DFT results

r²SCAN with HSE06 band edges predicts that Ni₂Si on top of CdS(0001) (remark: this method failed a lab check: a barrier's change between two contacts on one III–V crystal; this method failed a lab check: a barrier's change between two nitrides or other such compounds on Si or Ge) has an Ec − EF at the interface of -0.06 eV and an EF − Ev at the interface of 2.23 eV. HISS predicts that a nanosheet of AgAuCl₄ has an E_vac − E_CBM of 5.37 eV. r2SCAN gives Cs₄CdSbAs [No. 160] a net magnetic moment μ of 0.00 μB per atom. r²SCAN+rVV10 predicts that the Fd3̄m Ge(111)/Fm3̄m Be₂C(111) interface has an ideal work of separation (W_sep) of 0.932 J m⁻², a shortest film–substrate distance of 2.23 Å and a dipole-induced potential shift at the interface of 1.49 eV. r²SCAN with HSE06 band edges predicts that the V_Zr defect in HfZr₃O₈ [No. 1] (Wyckoff position 1a (0.0, 0.5, 0.56)) has a N_unpaired (q = +2) of 0.00, a N_unpaired (q = +1) of 1, a N_unpaired (q = 0) of 0.00, a N_unpaired (q = -1) of 1, a N_unpaired (q = -2) of 0.00 and a N_unpaired (q = -4) of 0.00. derived from AMSET without the carriers' screening of phonons (r²SCAN's bands fitted to HSE06's, with spin-orbit coupling), and from the phonons' Boltzmann equation (r²SCAN) predicts that AgAs₂ [No. 14] (temperature: 300) has a peak n-type ZT at 600 K with the lattice thermal conductivity scaled from 300 K of 2.72. HSE06 gives rhombohedral LaCoO₃ a computed Eg^dir of 2.68 eV, a density of 7.50 g/cm3 and an energy relative to the most stable decomposition products of 23 meV/atom. In the lab, it shows a band gap of 0.6 eV (rhombohedral distorted perovskite) and a density of 7280 kg/m³, or 7.28 g/cm³ (298 K, theoretical density from lattice constants). PBEsol gives Al₅As₄Sb [No. 44] a mean atomic volume of 24.0 Å^3/atom. MACE-MPA-0 (machine-learned potential) predicts that TiVO₄ [No. 109] (-1% strain applied along the [100] axis) has a mean atomic volume of 10.5 Å^3/atom. r2SCAN gives LaAu6In2 [Immm] a ratio of absorption cross-section to particle volume for a small sphere suspended in water at wavelengths of 400 to 700 nm of 19 μm²/μm³ and a ratio of absorption cross-section to particle volume for a small sphere suspended in water at wavelengths of 700 to 1350 nm of 4.2 μm²/μm³. r2SCAN gives ThPdIn [P-62m] a lattice vibrational free energy at 50 K of 18 meV/atom, a lattice vibrational free energy at 100 K of 11 meV/atom, a lattice vibrational free energy at 200 K of -18 meV/atom, a lattice vibrational free energy at 298 K of -58 meV/atom, a lattice vibrational free energy at 600 K of -227 meV/atom and a lattice vibrational free energy at 1000 K of -511 meV/atom. PBEsol+DMFT predicts that CuV₂O₆ [No. 2] (-2% strain applied along the [001] axis) has a largest screened d-shell local moment in the paramagnetic phase of 0.801 μB and an instantaneous d-shell moment (maximum over sites) of 0.932 μB. DD-RSH-CAM with spin-orbit coupling gives Cs₂LiVO₄ [No. 82] a computed band gap Eg of 7.67 eV. Measurements on Cs2LiVO4 (orthorhombic Cmc21) find a band gap of 3.7 eV (powder, UV-vis-NIR diffuse reflectance). r2SCAN predicts that Y₂IrO₆ [No. 136] has a main component Vzz of the EFG tensor at Y of 5.64 ×10²¹ V/m² and an EFG asymmetry parameter η at the Y site of 0.47. r²SCAN+rVV10 predicts that AgScSe₂ [No. 164] has a formation energy of -1.28 eV/atom. r2SCAN predicts that Zr6RhAl2 [P-62m] has a formation energy of -0.47 eV/atom. r2SCAN gives K₃Gd(BO₃)₂ [No. 58] a main component Vzz of the EFG tensor at Gd of 1.46 ×10²¹ V/m², an EFG asymmetry parameter η at the Gd site of 0.73, a Gd quadrupolar coupling constant CQ (absolute value) of 44.9 MHz, a highest Gd NQR frequency of 24.3 MHz, a main component Vzz of the EFG tensor at B of 2.64 ×10²¹ V/m² and an EFG asymmetry parameter η at the B site of 0.00. r²SCAN with HSE06 band edges gives the K_Ba defect in Ba₂Y(CO₃)₂F₃ [No. 60] (remark: further charges may be stable) a (-/0) thermodynamic transition level above the valence band edge of 1.62 eV and a (-/0) thermodynamic transition level below the conduction band edge of 5.75 eV. RPBE gives a (110) slab of Ir₂ZnSi [No. 225] a DFT-RPBE adsorption energy E_ads of H of -0.50 eV, an energy of adsorption of OH (GGA-RPBE) of 0.21 eV and a ΔE_H* − ΔE_OH* from RPBE of -0.71 eV. r²SCAN+U+rVV10 predicts that Na₂V₃Br₈ [No. 166] has a mean atomic volume of 26.9 Å^3/atom. r2SCAN gives Zr2TiPd4Sb4 [I-42m] a u_rms of Sb along c at 298 K of 0.078 Å and a square root of the mean-square displacement (MSD) of Sb along an axis normal to c at 298 K of 0.077 Å. RPA@r²SCAN predicts that LiAgB2S4 [I-4] has a formation energy of -0.73 eV/atom. HSE06 predicts that Cs₂Co₃F₈ [No. 12] has a computed Eg^dir of 4.87 eV. HSE06 predicts that Bi₃TeSe₃ [No. 11] has a computed Eg (with SOC) of 0.00 eV.